Simulation summary

PBEsol run on Ta3Nb4Co6 (space group R-3m) finished: formation energy = -0.26 eV per atom
r2SCAN run on CaRh2In3 (space group Cmcm) finished: permittivity at 633 nm (ε1) = -2.9, permittivity at 633 nm (ε2) = 14
r2SCAN run on titanium antimonide Ti₃Sb (space group No. 63) finished: bulk modulus = 119 GPa
a dielectric-dependent hybrid with spin–orbit coupling run on YSc0.5In0.5O3/SrTiO3 on SrTiO3(001) (remark: this method failed a lab check: barrier for electrons) finished: electron barrier from the first layer into the second = -2.714 eV
r2SCAN run on Ba4SrTe5 (space group R-3m) finished: lowest optical phonon at the zone centre (negative if imaginary) = 35.43 cm⁻¹
r²SCAN+rVV10 run on polar orthorhombic hafnia-structured ZrO₂(100) with a TiN(001) overlayer finished: spacing = 1.88 Å
r²SCAN+rVV10 run on ReO₃F (space group No. 13) finished: bulk modulus = 21 GPa
HSE06 with spin-orbit coupling run on ordered Mg₀.₅Hg₀.₅Se₀.₅S₀.₅ (space group No. 160) finished: excess of the least direct gap over the band gap by HSE06 with spin-orbit coupling = 0.00 eV, narrowing of HSE06's band gap by spin-orbit coupling = 0.12 eV
r2SCAN run on Ca₄N₂S (space group No. 63), 600 K finished: lattice thermal conductivity (a) = 2.7 W/(m K), lattice thermal conductivity (b) = 1.9 W/(m K), lattice thermal conductivity (c) = 2.0 W/(m K)
r2SCAN run on ScCuIn₅ intermetallic (space group No. 123) finished: width of hyperbolic range = 0.00 eV, mean interband ε2 from 800 to 2500 nm = 49
r2SCAN run on LaAl intermetallic (space group No. 63) finished: density = 5.18 g/cm³, energy above competing phases = -19 meV/atom, states at Fermi level = 0.35 per eV per atom; vs experiment: density 5.145 g/cm³ (X-ray density)
r2SCAN run on Heusler Pd₂MnAl (space group No. 225), (100) face, terminated by a half-occupied layer of MnAl, with 2 Pd beneath finished: work function = 3.77 eV
HSE06 run on FeAlCrO4 (space group Imma) finished: magnetic moment = 0.14 μB per atom
r2SCAN run on vanadium gallium germanide V₄GaGe (space group No. 123) finished: formation energy = -0.30 eV per atom
r²SCAN with HSE06 band edges run on Cd₂(SO₄)(OH)₂ (space group No. 15), In_Cd, at the chemical potential limit most favorable to the defect (remark: further charges may be stable) finished: formation energy with Fermi level at valence band top (charge +1) = -2.49 eV, formation energy with Fermi level at valence band top (charge -1) = 6.12 eV
r2SCAN run on Y8SiP3Se4 (space group R-3m) finished: plasma frequency = 4.25 eV, rms Fermi velocity = 7.41 ×10⁵ m/s, resistivity times mean free path = 21.0 ×10⁻¹⁶ Ω m², lowest plasma frequency = 3.75 eV, highest plasma frequency = 4.48 eV, resistivity times mean free path along best axis = 19.2 ×10⁻¹⁶ Ω m²
HSE06 with spin–orbit coupling run on barium hafnium titanium oxide Ba₃Hf₂TiO₉ (space group No. 164), electrons finished: Seebeck coefficient at 600 K (doping 1e+18 per cm³) = -695 μV/K, Seebeck coefficient at 600 K (doping 1e+19 per cm³) = -497 μV/K, Seebeck coefficient at 600 K (doping 1e+20 per cm³) = -304 μV/K, Seebeck coefficient at 600 K (doping 1e+21 per cm³) = -137 μV/K
PET-OMat-S (machine-learned potential) run on Zr₈In₄GaSn₃ intermetallic (space group No. 139) finished: volume = 21.9 Å³ per atom
r2SCAN run on ordered V₂W₀.₅Mo₀.₅ (space group No. 216) finished: states at the Fermi level = 0.50 per eV per atom
r2SCAN run on LaPd2In2 (space group I4/mmm) finished: plasma frequency = 5.38 eV, rms Fermi velocity = 6.06 ×10⁵ m/s, resistivity times mean free path = 10.8 ×10⁻¹⁶ Ω m², lowest plasma frequency = 3.72 eV, highest plasma frequency = 6.05 eV, resistivity times mean free path along best axis = 8.53 ×10⁻¹⁶ Ω m²
r²SCAN+rVV10 run on WTeS/PtSeS bilayer finished: binding energy = 16.19 meV/Å², spacing = 3.305 Å, interface dipole = -0.033 eV
r2SCAN run on Cu₃Mg₂SbO₆ (space group No. 167) finished: shear modulus = 54.6 GPa, Young's modulus = 144 GPa, Poisson ratio = 0.32, density = 5.34 g/cm³, hydrostatic bulk modulus = 121 GPa, universal anisotropy index = 2.5
HSE06 run on TlSe-type InTe, under biaxial strain of -0.8% in the (100) plane finished: calculated smallest direct gap = 0.298 eV, energy relative to the unstrained cell = 0.700 meV/atom, mean in-plane stress, positive in tension = -0.416 GPa; vs experiment: unstrained InTe (tetragonal TlSe-type, I4/mcm): band gap 0.4 eV (77 K, scanning tunnelling spectroscopy)
HSE06 run on silver molybdenum chloride Ag₃MoCl₈ (space group No. 21) finished: calculated band gap = 0.00 eV